Computed values

* Cu2O5Rh [#15]: r²SCAN total magnetic moment per atom 0.00 Bohr magnetons per atom
* rock-salt CeSb: the relaxation of a second structure type (r²SCAN) computed Kohn–Sham gap change on transformation to the zincblende phase 0.84 eV, volume change on transformation to the zinc-blende structure 35.9 %
* LiLa5Si4ON10 [P1]: HSE computed lowest direct bandgap 3.48 eV, computed E_g (with SOC) 3.42 eV
* α-PbO2-type GeO2 [#60]: r²SCANh optical permittivity ε_opt 3.91, frequency of the lowest-lying optic mode at the zone centre 204 cm-1, highest phonon frequency at Γ with the non-analytical term correction 842 cm-1 [measured: GeO2 (P42/mnm): electronic permittivity 4.4 (along c)]